First-principles data

According to vdW-DF3-opt2, tetraboron carbide (Cm) has a unit cell dimension a of 8.754 Å, a unit cell dimension b of 5.593 Å, a c lattice constant of 5.040 Å and a beta of 118.77 degrees. According to r2SCAN+rVV10, barium lanthanum indium selenide (BaLa2In2Se7) (Pbam) has a unit cell dimension a of 12.138 Å, a unit cell dimension b of 12.955 Å and a c lattice constant of 4.207 Å. According to r2SCAN+D3(BJ), TiMo2TaS8 (P-6m2) (-0.8% uniaxial strain along [1-100]) has a unit cell dimension a of 3.229 Å, a c lattice constant of 24.42 Å, a ρ_calc of 5.074 g cm⁻³, a mean nearest-neighbor separation of 2.417 Å, a shortest bond length from S to its first coordination sphere of 2.405 Å and a distance from S to its farthest first-shell neighbor of 2.448 Å. According to PBEsol, Fe2Sb2O7 (C2/m) (remark: not the ground state; doubtful) has a unit cell dimension a of 6.560 Å and a β (conventional cell) of 100.9 degrees. According to r2SCAN, ordered CdS0.8Se0.2 (I4/m) ([001] axis strained uniaxially by -1%) has a unit cell dimension a of 8.730 Å, a c lattice constant of 5.457 Å, a ρ_calc of 6.143 g cm⁻³, a mean nearest-neighbor separation of 2.700 Å, a shortest bond length from S to its first coordination sphere of 2.693 Å and a distance from S to its farthest first-shell neighbor of 2.773 Å. At the HSEsol level, orthorhombic lithium gallium disulfide shows a unit cell dimension a of 6.498 Å, a unit cell dimension b of 7.830 Å and a c lattice constant of 6.176 Å. As measured, it has a = 6.516, b = 7.864, c = 6.221 Å (powder X-ray diffraction, on the paper's own axes). At the r2SCAN level, CdEuGeSe4 (Ama2) shows a unit cell dimension a of 10.746 Å, a unit cell dimension b of 10.637 Å and a c lattice constant of 6.718 Å. Measurements on it find a = 10.752, b = 10.627, c = 6.674 Å (293 K, X-ray diffraction, on the paper's own axes). According to r2SCAN+D3(BJ), CuC4N2H4Cl2 (C2/m) has a unit cell dimension a of 11.86 Å, a unit cell dimension b of 6.786 Å, a c lattice constant of 3.673 Å, a ρ_calc of 2.428 g cm⁻³, a mean nearest-neighbor separation of 1.376 Å and a β (conventional cell) of 96.77 degrees. Measurements on it find a = 11.971, b = 6.849, c = 3.701 Å (single crystal, single-crystal X-ray diffraction, on the paper's own axes).